Calculated properties

1. germanium disulfide in I-42d, -1% biaxial strain in the (100) plane: DFT (PBEsol) volume per atom 23.0 Å^3/atom; vs experimental value: unstrained GeS2 (I-42d): volume 22.88 Å³/atom (diffraction)
2. Ca2Au5Zn4 in Immm: r2SCAN meta-GGA DOS at the Fermi level (SOC included) 0.33 per eV per atom